Q: What does r2SCAN+SOC give for La2Ag2O2TeS [P4mm, tetragonal]?
A: The hole-band spin splitting is 0.00 meV, the VB spin-splitting coefficient α is 0.09 eV Å, the spin splitting of the conduction band is 0.00 meV and the k-linear conduction-band spin-splitting coefficient is 0.09 eV Å.

Q: What does r2SCAN+U give for BaCo2MnO6 [R-3, rhombohedral] (remark: the magnetic order is undecided)?
A: The largest local moment is 2.66 μB, the Js is 0.27 T and the energy change from FM to the most stable non-FM ordering is 0.0 meV per magnetic atom.

Q: What does r2SCAN+SOC give for VCrNiIr [Pmmm]?
A: The Ni orbital moment for magnetization along the b axis is 0.011 μB.

Task: estimate the r2SCAN+rVV10 result for C16H16BrNO2 [P-1].
Answer: hole band mass in a direction inclined at 3° to [001] 8.8 mₑ, hole eff. mass (12° from [1−10]) 19 mₑ and hole eff. mass (17° from [110]) 25 mₑ

Q: What does r2SCAN give for MgAu3Al2 [P4/mmm, tetragonal] (remark: metallic, and in good metals electrons carry most of the heat)?
A: The bulk-to-shear modulus ratio is 4.71, the longitudinal acoustic velocity is 3.67 km s⁻¹, the sound velocity vT (shear mode) is 1.49 km s⁻¹, the mean acoustic wave velocity is 1.69 km s⁻¹, the Debye temperature is 197 K and the minimum lattice thermal conductivity κ_min is 0.57 W/m-K.

Task: estimate the r2SCAN result for Ca3Ag2Si4 [C2/m, monoclinic].
Answer: formation energy -0.4 eV per atom

Q: What does r2SCAN give for Sr2H3I [P-3m1, trigonal]?
A: The Fröhlich coupling constant α for holes is 1.54, the E_bind of the hole polaron is 108 meV and the ⟨ħω_LO⟩ is 71 meV.

Task: estimate the r2SCAN result for Ca2Ir [I4/mcm, tetragonal].
Answer: cell volume per atom 25 Å3/atom

Q: What does r2SCAN+rVV10 give for C18H34N4NiO14 [P-1, triclinic]?
A: The ΔE to next VB (same spin) is 0.04 eV and the absolute energy difference between the majority- and minority-spin VBMs is 0.06 eV.

Q: What does r2SCAN give for ScIr2Si4 [Pnma, orthorhombic]?
A: The Sc 3d electron count per atom (filled states) is 2.0, the centroid of the occupied Sc 3d PDOS (EF = 0) is -2.84 eV, the Ir 5d electron count per atom (filled states) is 8.1, the centroid of the occupied Ir 5d PDOS (EF = 0) is -4.18 eV, the Si 3p electron count per atom (filled states) is 2.7 and the centroid of the occupied Si 3p PDOS (EF = 0) is -4.67 eV.

Task: estimate the r2SCAN result for Mg4HfIn5 [P4/mmm].
Answer: DOS(EF) 0.43 per eV per atom

Task: estimate the r2SCAN+U result for usovite-type Ba2CaCuFe2F14.
Answer: cell volume per atom 14 Å3/atom
Experimentally, it has a volume of 13.65 Å³/atom (diffraction).

Task: estimate the a dielectric-dependent hybrid+SOC result for β-In0.25Ga1.75O3/β-AlIn0.25Ga0.75O3 on β-AlIn0.25Ga0.75O3(010) (remark: this method failed a lab check: barrier for holes).
Answer: barrier height for holes going from β-In0.25Ga1.75O3 to β-AlIn0.25Ga0.75O3 0.049 eV

Task: estimate the r2SCAN with HSE06 band edges result for the Ti vacancy (VTi) in Ti2Ru3As2 [R3m, rhombohedral] (site 3a at 0 0 0.49, in the growth that favours it most).
Answer: charge-state -4 formation energy (EF at the VB maximum) 2.61 eV

Task: estimate the r2SCAN+U and HSE06 result for InGaCr2O6 [R3].
Answer: elastic tensor component C11 373 GPa, elastic tensor component C12 171 GPa, elastic tensor component C13 145 GPa, elastic tensor component C33 302 GPa, elastic tensor component C44 110 GPa and elastic tensor component C14 -1.9 GPa

Q: What does r2SCAN+SOC give for CoAgZn6 [P-6m2, hexagonal]?
A: The orbital moment of Co for c-axis magnetisation is 0.114 μB and the orbital magnetic moment of cobalt with spins along the a axis is 0.090 μB.

Q: What does r2SCAN+rVV10 with HSE06 band edges give for Li replacing Cd (LiCd) in AgCd2InS4 [I-42m, tetragonal] (in the growth that favours it most)?
A: The charge-state +1 formation energy (EF at the VB maximum) is 1.52 eV, the charge-state 0 formation energy (EF at the VB maximum) is 1.21 eV and the charge-state -1 formation energy (EF at the VB maximum) is 1.31 eV.

Task: estimate the r2SCAN result for ScRhSi [Pnma].
Answer: main component Vzz of the EFG tensor at Si 1.93 ×10²¹ V/m² and asymmetry parameter of the electric field gradient at Si 0.25

Task: estimate the MACE-MPA-0 (machine-learned potential) result for CuFe2Si [Fm-3m, cubic].
Answer: arithmetic mean of the Voigt and Reuss shear moduli 44.44 GPa, polycrystalline Young's modulus (Hill) 123.5 GPa, C11 196.9 GPa, C12 181.1 GPa, C44 113.0 GPa and Poisson's ratio (Voigt–Reuss–Hill average) 0.390

Task: estimate the r2SCAN result for BaRh(PO4)2 [C2/m, monoclinic] (at 600 K).
Answer: heat-carrier mean free path (median) 1.2 nm, thermal-conductivity-weighted median phonon group velocity 2.2 km s⁻¹ and median heat-carrier lifetime 0.54 ps

Q: What does r2SCAN+rVV10 give for a-Sn25.2In9.8O65 (remark: a learned potential made the glass)?
A: The mass density is 6.70 g/cm3.

Task: estimate the r2SCAN+rVV10 result for BaPtBiSb [Cmcm, orthorhombic].
Answer: ħω_p 3.70 eV, rms band velocity at the Fermi level 6.90 ×10⁵ m/s, resistivity–mean free path product (ρλ) 25.8 ×10⁻¹⁶ Ω m², lowest free-carrier plasma energy 2.23 eV, largest intraband plasma frequency 4.35 eV and product of bulk resistivity and mean free path (ρ0λ) along the optimal axis 18.8 ×10⁻¹⁶ Ω m²

Q: What does r2SCAN give for Na3Tl2US6 [C2/m, monoclinic]?
A: The U spin moment magnitude (with SOC) is 0.44 μB and the total ms (with SOC) is 0.75 μB per formula unit.

Q: What does r2SCAN give for Ba4Al3InSn4H4 [P3m1, trigonal] (remark: doubtful: two programs disagree under PBEsol)?
A: The direction-averaged hole mass mh (harmonic mean) is 0.156 mₑ.

Task: estimate the r2SCAN result for Fe4IrGa [P4/mmm, tetragonal].
Answer: Ir spin moment magnitude (with SOC) 0.83 μB and total ms (with SOC) 11.55 μB per formula unit

Task: estimate the r2SCAN result for IrPdSi [Pnma].
Answer: ε″ (interband, 3 eV) 12 and ε″ (interband, 5 eV) 6.6

Q: What does r2SCAN give for Cu2MgSiSe4 [I-42m, tetragonal]?
A: The highest polar longitudinal optical phonon frequency is 431 1/cm.

Q: What does DD-RSH-CAM with spin-orbit coupling give for rutile SnO2 [P42/mnm] (on the r2SCAN structure)?
A: The computed band gap is 4.1 eV.
When it is measured, the band gap is 3.6 eV (300 K, optical).

Task: estimate the r2SCAN result for Mn2FeInN [P4/mmm, tetragonal].
Answer: elastic shear modulus 69.9 GPa, elastic modulus (E) 176 GPa, Poisson's ratio 0.26, ρ 7.51 g/cm3, K 120 GPa and universal elastic anisotropy index 0.20

Task: estimate the PBEsol+DMFT at 600 K, paramagnetic result for VCrGaN [Pmma, orthorhombic] (double counting: following, bands: pbesol, kelvin: 600).
Answer: band gap of the paramagnetic state from DMFT 0.0 eV, m*/m_DFT from DMFT 2.93, γ_DMFT per f.u. 30.0 mJ/(mol K²), local magnetic moment at long times in dynamical mean-field theory 1.79 μB and instantaneous on-site magnetic moment m_inst (DMFT) 2.63 μB

Task: estimate the r2SCAN result for Ba2PdCrO6 [P-3m1].
Answer: Curie point 3.9 K, mean-field transition temperature TMF 11 K, paramagnetic Curie–Weiss temperature 11 K, bandwidth of spin-wave excitations 6.4 meV, spin wave stiffness parameter Dsw 4.7 meV Å² and A_exch 0.03 pJ/m

Q: What does r2SCAN+rVV10 give for Sr4GeTe5 [I4, tetragonal]?
A: The effective hole mass parallel to the ab plane is 1.1 mₑ and the c-axis hole effective mass is 0.77 mₑ.